Cesium
First ionization energy: 3.89 eV

Barium
First ionization energy: 5.21 eV

Lanthanum
First ionization energy: 5.58 eV

Cerium
First ionization energy: 5.54 eV

Praseodymium
First ionization energy: 5.47 eV

Neodymium
First ionization energy: 5.53 eV

Promethium
First ionization energy: 5.58 eV

Samarium
First ionization energy: 5.64 eV

Europium
First ionization energy: 5.67 eV

Gadolinium
First ionization energy: 6.15 eV